Tantalum
Ionization energy: 728 kJ/mol

Tungsten
Ionization energy: 759 kJ/mol

Rhenium
Ionization energy: 756 kJ/mol

Osmium
Ionization energy: 814 kJ/mol

Iridium
Ionization energy: 865 kJ/mol

Platinum
Ionization energy: 864 kJ/mol